DFT-r2SCAN gives TaZr3O3NS4 (space group P2_1, #4) a bulk modulus B0 of 150 GPa.
r²SCAN+rVV10 predicts that Al5Lu2GdO12 (space group I4_1/acd, #142) has a formation energy per atom of -3.60 eV per atom.
DFT-r2SCAN predicts that ZnNi4Fe3 (space group P4/mmm, #123) has a Wulff-shape surface energy Σγ_hkl A_hkl/ΣA_hkl of 2.18 J m⁻², a largest {hkl} Wulff area fraction of 50 %, a flatness of the equilibrium crystal habit of 1, an elongation of the equilibrium morphology of 1.02, an equilibrium crystal shape (ECS) sphericity Ψ of 0.95 and a 5 nm particle formation energy of 0.089 eV per atom.
r²SCAN+D3(BJ) gives VS2IBr (space group P-1, #2) a density of 4.306 g/cm³, a mean nearest-neighbour (NN) spacing of 2.375 angstrom, a cell length a of 6.417 angstrom, a unit cell dimension b of 6.632 angstrom, a c lattice constant of 7.520 angstrom and a ⟨dNN⟩ (V site, 9-fold coordination) of 2.590 angstrom.
r²SCAN+rVV10 gives Hg2MgS3 (space group Cmc2_1, #36) a hole effective mass along the b axis of 1.0 m_e, a mh* (∥ a) of 1.1 m_e and a m*h,∥c of 1.7 m_e.
r²SCAN+rVV10 predicts that SnMnCu2Te2Se2 (space group C2, #5) has a largest on-site spin moment (sphere-integrated) of 4.22 μB.
DFT-r2SCAN gives RuMoZr2 (space group P4/mmm, #123) a Zr 4d partial density of states at the Fermi level per eV per Zr atom of 0.48, a Mo 4d partial density of states at the Fermi level per eV per Mo atom of 1.21 and a Ru 4d partial density of states at the Fermi level per eV per Ru atom of 0.46.
DFT-r2SCAN gives Au4PdSr2Ge3 (space group P-4m2, #115) a wavelength of the dip in reflectivity of 720 nm and a R at the reflectance dip of 49 %.
r²SCAN+U gives VOF2 (space group Cc, #9) a zz component of the V electric-field-gradient tensor in its principal axis system of 1.60 ×10²¹ V/m², an asymmetry parameter of the electric field gradient at V of 0.15, a V quadrupolar coupling constant CQ (absolute value) of 2.01 MHz, a max. NQR freq. (V) of 0.429 MHz, a zz component of the O electric-field-gradient tensor in its principal axis system of -0.87 ×10²¹ V/m² and an asymmetry parameter of the electric field gradient at O of 0.16.
r²SCAN+rVV10 shifted to the HSE06 gap predicts that ordered Cs1.5Na0.5Se (space group Ibam, #72) has a photon energy hν at the 1 per micron onset of direct absorption of 3.04 eV, a calculated blueshift of the absorption onset from the bandgap of 0.26 eV, a photon energy hν at the 10 per micron onset of direct absorption of 3.73 eV, an absorption coefficient at 589 nm from direct transitions of 0.00 per μm and an ideal solar conversion efficiency of a 0.5 micron thick PV cell without phonon-assisted absorption of 3.8 %.
DFT-r2SCAN predicts that MnCrAs (space group P4/nmm, #129) has a net magnetization of 0.00 μB/atom.
DFT-HSE06 gives CaMoO3 (space group Pnma) a max. atomic moment of 0.98 μB, a μ_0M_s of 0.00 T and a ferromagnetic stabilization energy relative to the lowest competing magnetic order of -106 meV per magnetic atom.
r²SCAN+rVV10 predicts that HgCs2AsBr6 (space group Fm-3m, #225) has a net transport spin polarization along the majority-spin direction of 0.00 %, a Fermi velocity (RMS average) of 7.27 10⁵ m/s, a smallest principal value of the plasma frequency tensor of 2.76 eV, a ρλ of 48.2 10⁻¹⁶ Ω m², a best-axis ρλ product of 48.2 10⁻¹⁶ Ω m² and a worst-axis ρλ product of 48.2 10⁻¹⁶ Ω m².
rVV10 gives TiBr2 (space group R3m, #160) a lowest ω_opt(Γ) (< 0 if imaginary) of 115.0 cm^-1.
r²SCAN+rVV10 gives RbCuCrTe2S (space group P21/m) a magnetic moment on the chromium atom of 2.79 μB and a magnetic moment on the sulfur atom of -0.12 μB.
r²SCAN+rVV10 gives Ca5Sb3O (space group I4/mcm, #140) (remark: elastically unstable) a density of 4.01 g/cm³.
DFT-PBEsol predicts that PdRb2SSe (space group Cm, #8) (remark: doubtful) has a hole eff. mass (directional harmonic avg.) of 1.455 m_e.
Experiment gives La2Zr2O7 (Fd-3m) a volume of 14.35 Å³/atom (diffraction). rev-vdW-DF2 gives La2Zr2O7 (space group Fd-3m) a volume per atom of 14.3 Å^3/atom.
DFT-r2SCAN gives Ga3Pd4Si (space group R3, #146) an unscreened Drude ħω_p of 4.63 eV, a position of the lowest plasmon resonance of 17.43 eV, a solar absorptance at zero transmittance of 45 %, a T_lum (film thickness 10 nm) of 17 %, a spectral extent of optical hyperbolicity of 0.00 eV and a mean imaginary part of the interband dielectric function from 800 to 2500 nm of 19.
r²SCAN+rVV10 predicts that Gd2O2BrCl (space group P4mm, #99) has a minimum Gd–O interatomic distance of 2.26 angstrom, a minimum Gd–Cl interatomic distance of 3.06 angstrom and a minimum Gd–Br interatomic distance of 3.17 angstrom.
DFT-PBEsol predicts that MgNdPO (space group R-3m, #166) has a cell length a of 4.047 angstrom, a c lattice constant of 30.91 angstrom, a density of 4.897 g/cm³, a mean nearest-neighbour (NN) spacing of 2.384 angstrom, a shortest bond length from Mg to its first coordination sphere of 2.474 angstrom and a maximum distance from Mg to its first-shell neighbors of 2.994 angstrom.
r²SCAN+rVV10 predicts that Th3P4-type La3Se4 has a vib. free energy (50 K) of 20 meV atom⁻¹, a vib. free energy (100 K) of 14 meV atom⁻¹, a vib. free energy (200 K) of -12 meV atom⁻¹, a vib. free energy (298 K) of -50 meV atom⁻¹, a vib. free energy (600 K) of -211 meV atom⁻¹ and a vib. free energy (1000 K) of -485 meV atom⁻¹.
DFT-HSE06 predicts that AuPd2Pt (space group P4/mmm, #123) has a calculated band gap of 0.00 eV.
DFT-r2SCAN gives ZrHf3N (space group Immm, #71) an average net Bader charge per Hf atom of 0.37 e, an average net Bader charge per Zr atom of 0.94 e and an average net Bader charge per N atom of -2.03 e.